Sn2OFBr (Cmme) was studied in SevenNet-l3i5 (machine-learned potential), where its cell volume per atom equals 21.4 Å^3/atom.

the Rh-Pt-Cu compound Rh2Pt9Cu (P4/mmm) was studied in DFT-r2SCAN, where its cell volume per atom equals 14.8 Å^3/atom.

Within DFT-r2SCAN, scandium aluminum nitride (ScAlN2) (R-3m) (at 12 GPa) is found to have a cell volume per atom of 9.4 Å^3/atom.

bismuth magnesium oxide (BiMg35O36) (I4/mmm) was studied in DFT-r2SCAN, where its cell volume per atom equals 9.6 Å^3/atom.

potassium yttrium selenide (KYSe2) (C2/m) was studied in DFT-r2SCAN, where its cell volume per atom equals 29.5 Å^3/atom.

Within DFT-r2SCAN, the Nd-Rh-Al compound NdRh2Al10 (Cmcm) is found to have a cell volume per atom of 16.3 Å^3/atom.

Within DFT-r2SCAN, the Mg-Pd-Au compound Mg2PdAu (Fm-3m) is found to have a cell volume per atom of 16.5 Å^3/atom.

NiPtAu2Ag4 (Pm) (-3% biaxial strain in the (001) plane) was studied in CHGNet 0.3.0 (machine-learned potential), where its cell volume per atom equals 16.4 Å^3/atom.

francium barium chromium fluoride (FrBa2Cr2F11) (I4/mmm) was studied in r2SCAN+U, where its cell volume per atom equals 17.4 Å^3/atom.

Within HSE06+D3, AuSbS2 (Pm) is found to have a cell volume per atom of 27.9 Å^3/atom.

the Co-Zn-Ga compound CoZnGa (Pmmm) was studied in DFT-r2SCAN, where its cell volume per atom equals 14.7 Å^3/atom.

Within r2SCAN+U+rVV10, plutonium titanium chloride (PuTiCl6) (C2/m) is found to have a cell volume per atom of 26.4 Å^3/atom.

Within DFT-r2SCAN, strontium bismuth fluoride (SrBiF7) (P21/m) is found to have a cell volume per atom of 13.7 Å^3/atom.

Within DFT-r2SCAN, beta-Y2Si2O7 (C2/m) is found to have a cell volume per atom of 13.0 Å^3/atom. Experiment gives it a volume of 12.92 Å³/atom (280 K, diffraction).

Within DFT-r2SCAN, MgSc2SiO6 (R-3) is found to have a cell volume per atom of 9.8 Å^3/atom.

Within DFT-r2SCAN, scandium bismuth oxide (Sc4Bi2O) (I4/mmm) is found to have a cell volume per atom of 21.1 Å^3/atom.

Within DFT-r2SCAN, the Mg-Mn-Rh compound Mg4MnRh5 (P4/mmm) is found to have a cell volume per atom of 14.6 Å^3/atom.

Within SevenNet-l3i5 (machine-learned potential), MgAg2GeTe4 (I-42m) is found to have a cell volume per atom of 33.0 Å^3/atom.

TaCu3Po4 (P-43m) was studied in r2SCANh, where its cell volume per atom equals 28.5 Å^3/atom.

Within r2SCAN+rVV10, the Ti-V-Pt compound Ti3V3Pt2 (R32) is found to have a cell volume per atom of 14.6 Å^3/atom.

Within DFT-PBEsol, MoSi2-type Au2Al is found to have a cell volume per atom of 16.1 Å^3/atom.

TaNb2MoP4 (P3m1) was studied in DFT (LDA), where its cell volume per atom equals 15.0 Å^3/atom.

iron chromium vanadium oxide (Fe2CrVO6) (R3) was studied in r2SCAN+U, where its cell volume per atom equals 10.1 Å^3/atom.

Zr3Fe2Pd (P4/mmm) was studied in DFT-r2SCAN, where its cell volume per atom equals 17.3 Å^3/atom.